Simulation summary

Q: What does r2SCAN+U give for rhombohedral CuCr3O6 (R3)?
A: The magnetic moment is 0.70 μB/atom.

Task: estimate the PBE result for cubic ordered Mg2Si0.25Ge0.75 (Pm-3m) (remark: doubtful: it includes the strain energy of another functional's geometry).
Answer: energy of mixing from Mg2Si and Mg2Ge in the Fm-3m structure 0.181 meV/atom

Task: estimate the r²SCAN result for orthorhombic dibarium titanate (Fmm2).
Answer: static dielectric constant 44.3

Task: estimate the a Pourbaix diagram (r2SCAN+rVV10, with tabulated energies of ions and oxides) result for rhombohedral Ag4SnTeSe2 (R-3m).
Answer: largest share of its atoms other than O and H that dissolve or leave as gas at pH 7 from −0.7 to 0.7 V 50 %, volume of the solids with oxygen that it turns into where it is least stable at pH 7 from −0.7 to 0.7 V, over its own 0.0 and largest driving force to decompose in water at pH 7 from −0.7 to 0.7 V 0.56 eV per atom

Q: What does r²SCAN give for cubic La4Sb3 (I-43d)?
A: The density is 6.65 g/cm³, the energy above competing phases is 8 meV/atom, the cohesive energy is 4.67 eV/atom and the states at Fermi level is 1.18 per eV per atom.

Q: What does r2SCAN with spin-orbit coupling give for cubic Na3SbSe4 (I-43m)?
A: The spin splitting at the conduction edge in r2SCAN is 0.000 meV, the spin splitting at the valence edge in r2SCAN is 1 meV, the split-off energy of the valence edge in r2SCAN is 0.219 eV, the linear coefficient of the conduction edge's spin splitting in r2SCAN is 0.00 eV Å and the valley splitting of the valence edge in r2SCAN is 0.000 meV.

Q: What does r²SCAN give for tetragonal Hf2Pd2In (P4/mbm)?
A: The magnetic moment is 0.00 μB/atom.

Q: What does r2SCAN+rVV10 give for rhombohedral Hg2InNbF6 (R3)?
A: The volume is 17.6 Å³/atom.

Q: What does r²SCAN give for a hexagonal Ag3Hg3Sn4O12(0001) slab (P-62m)?
A: The surface energy is 0.19 J/m2.

Q: What does PBE give for orthorhombic NbNiB (Pnma)?
A: The formation energy is -0.59 eV/atom.

Task: estimate the PET-OMAD-S (machine-learned potential) result for cubic dipotassium telluride (Fm-3m).
Answer: volume 44.2 Å³/atom
In experiments on it, the volume is 45.15 Å³/atom (diffraction).

Task: estimate the PBEsol result for rhombohedral GaSc2InO6 (R3).
Answer: density 5.382 g/cm³, mean distance to the nearest neighbour 2.021 Å, lattice constant a 5.289 Å, lattice constant c 14.15 Å, mean distance from In to its 6 nearest neighbours 2.196 Å and mean distance from Sc to its 6 nearest neighbours 2.121 Å